DFT results

trigonal TiSnPtSe6 (titanium tin platinum selenide) in P3m1 (+2% uniaxial strain along [1-100]) was studied in r2SCAN+D3(BJ), where its lattice constant a equals 3.757 Å, its lattice constant c equals 17.43 Å, its density equals 6.590 g/cm³, its mean distance to the nearest neighbour equals 2.592 Å, its shortest distance from Ti to its first shell of neighbours equals 2.585 Å and its longest distance from Ti to its first shell of neighbours equals 2.617 Å.
Within r2SCAN+D3, orthorhombic lithium ferrophosphate (LiFePO4) in Pnma (remark: D3 may have made this false) is found to have a lattice constant a of 10.378 Å, a lattice constant b of 5.983 Å and a lattice constant c of 4.665 Å. Experimentally, it has a = 10.324, b = 6.004, c = 4.694 Å (olivine, powder, Pnma setting, X-ray diffraction, on the paper's own axes).